Values from experiment

## MnCr2O4 (Fd-3m, 56 atoms per cell, 295 K, powder X-ray diffraction)
Lab-measured results
unit cell volume: 601.2 Å³

## Na2RuO4 (P21/c, Z = 8, 293 K, diffraction)
Lab-measured results
unit cell volume: 715.3 Å³

## CsCeP2S6 (P21/c, Z = 4, 298 K, diffraction)
Lab-measured results
unit cell volume: 1043 Å³

## CuInS2 (chalcopyrite, I-42d, Z = 4, 300 K)
Lab-measured results
unit cell volume: 340.7 Å³

## PdF2 (P42/mnm, 6 atoms per cell, diffraction)
Lab-measured results
unit cell volume: 83.24 Å³

## TiS (P63/mmc, 4 atoms per cell, diffraction)
Lab-measured results
unit cell volume: 60.74 Å³

## Ba2ZnReO6 (Fm-3m, 40 atoms per cell, 90 K, synchrotron X-ray powder diffraction)
Lab-measured results
unit cell volume: 529.5 Å³

## N4H22RhC6Cl7 (C2/c, 160 atoms per cell, 123 K, diffraction)
Lab-measured results
unit cell volume: 1722 Å³

## H5C3NCl (P-1, Z = 4, 293 K, diffraction)
Lab-measured results
unit cell volume: 412.9 Å³

## Co2AlO4 (alloy, Fd-3m, Z = 8, powder X-ray diffraction)
Lab-measured results
unit cell volume: 529.5 Å³

## Sc2V3Si4 (P41212, Z = 4)
Lab-measured results
unit cell volume: 541.6 Å³

## Ti2N (δ, I41/amd, Z = 4)
Lab-measured results
unit cell volume: 151.3 Å³

## KCuO (I4/m, Z = 8, diffraction)
Lab-measured results
unit cell volume: 474.3 Å³

## CaPd3O4 (NaxPt3O4 type, Pm-3n, Z = 2, X-ray powder diffraction)
Lab-measured results
unit cell volume: 189.7 Å³

## PbGe4O9 (α, P321, 42 atoms per cell)
Lab-measured results
unit cell volume: 536.8 Å³

## BaCu8P4 (I4/m, Z = 2, structure determination)
Lab-measured results
unit cell volume: 402.8 Å³

## Y2O2Bi (ThCr2Si2 type, I4/mmm, 10 atoms per cell, polycrystal, nominal O content x = 1.1, reductive, powder XRD Rietveld)
Lab-measured results
unit cell volume: 198.6 Å³

## C5H8N10 (P21, 46 atoms per cell, 200 K, diffraction)
Lab-measured results
unit cell volume: 483.1 Å³

## LiCdP (MgAgAs type, F-43m, 12 atoms per cell)
Lab-measured results
unit cell volume: 225.5 Å³

## LiMn2O4 (Fd-3m, Z = 8, 295 K, diffraction)
Lab-measured results
unit cell volume: 560.3 Å³

## GaMo3 (Pm-3n, Z = 2, 30 K, diffraction)
Lab-measured results
unit cell volume: 120.5 Å³

## H7C6SIN2 (P-1, 34 atoms per cell, 296 K, diffraction)
Lab-measured results
unit cell volume: 430.3 Å³

## UB4 (ThB4 type, P4/mbm, Z = 4, X-ray diffraction)
Lab-measured results
unit cell volume: 199.4 Å³

## Nd3Ga5O12 (garnet, Ia-3d, 160 atoms per cell)
Lab-measured results
unit cell volume: 1972 Å³

## ReO3 (ReO3 type, simple cubic, Pm-3m, 4 atoms per cell)
Lab-measured results
unit cell volume: 52.4 Å³

## H8C5S2O3 (P21/c, 72 atoms per cell, 150 K, diffraction)
Lab-measured results
unit cell volume: 818.9 Å³

## C (diamond, Fd-3m, 8 atoms per cell)
Lab-measured results
unit cell volume: 45.08 Å³

## C6H4ClN (P21/c, 48 atoms per cell, 100 K, diffraction)
Lab-measured results
unit cell volume: 522.1 Å³

## Mg3Ru2 (P4132, Z = 4, 293 K, diffraction)
Lab-measured results
unit cell volume: 333.6 Å³

## ZrRu2 (MgZn2 type (C14), P63/mmc, 12 atoms per cell)
Lab-measured results
unit cell volume: 194.8 Å³

## SrAl2O4 (P6322, 14 atoms per cell)
Lab-measured results
unit cell volume: 192.4 Å³

## CuN3 (tetragonal, I41/a, 32 atoms per cell, 298 K)
Lab-measured results
unit cell volume: 418.3 Å³